Cs2Pt3S4 [Fmmm]; PBE; cell volume per atom 29 Å³ per atom; vs experimental value: volume 26.22 Å³/atom (diffraction)
NiMoWNb [F-43m]; r2SCAN; cell volume per atom 15 Å³ per atom
Co4Cu3O12 [Im-3], no spin; PBE; cell volume per atom 9 Å³ per atom
BeHf5Te2 [I4/mcm], no spin; r2SCAN+rVV10; cell volume per atom 20 Å³ per atom